Calculated properties

- cubic CaY2O4 (space group Fd-3m): OFR2 volume per atom 16 Å³ per atom
- orthorhombic Pd3B2 (space group Pmn2_1): r²SCAN volume per atom 12 Å³ per atom
- beta-PbO2 (space group P42/mnm), +1.5% biaxial strain in the (110) plane: PBEsol volume per atom 15 Å³ per atom [measured: unstrained PbO2 (P42/mnm): volume = 13.88 Å³/atom (diffraction)]
- Au3GaSe4 (space group I-42m): PBEsol volume per atom 24 Å³ per atom
- Ga5Al2N5P2 (space group Cm): PBEsol volume per atom 13 Å³ per atom
- orthorhombic ordered ZnIn0.5Ga2.5 (space group Immm): r²SCAN volume per atom 19 Å³ per atom
- orthorhombic K2PdO2 (space group Immm): PBEsol volume per atom 16 Å³ per atom
- ilmenite cadmium metastannate, +2.4% (10-10) biaxial strain: LDA volume per atom 13 Å³ per atom
- tetragonal BiSnGeO5 (space group P4/mmm): r²SCAN+rVV10 volume per atom 15 Å³ per atom
- tetragonal ordered LaAu2Ge0.5Si1.5 (space group P-4m2): r²SCAN volume per atom 20 Å³ per atom
- tetragonal Lu2Sc2Ag3Al (space group P-4m2): PBEsol volume per atom 20 Å³ per atom
- cubic W3Zn (space group Pm-3n): WC volume per atom 15 Å³ per atom
- triclinic C8H13CuN5O7 (space group P-1): r²SCAN+rVV10 volume per atom 9 Å³ per atom
- MgTa5Ir6 (space group Immm): r²SCAN volume per atom 16 Å³ per atom
- monoclinic TlNbO(P2O7) (space group P2_1/c): r²SCAN volume per atom 15 Å³ per atom
- tetragonal Co6AlSi (space group P4/mmm): r²SCAN volume per atom 11 Å³ per atom